Simulation summary

Crystal  Symmetry  measured  Theory  Result
CdSb-type ZnAs  -  band gap = 0.9 eV (diffuse reflectance)  HSE06  computed min. direct gap 1.39 eV; computed band gap including spin-orbit coupling 0.89 eV
AlWTa$_2$  P4/mmm  -  PBEsol  bulk modulus 207 GPa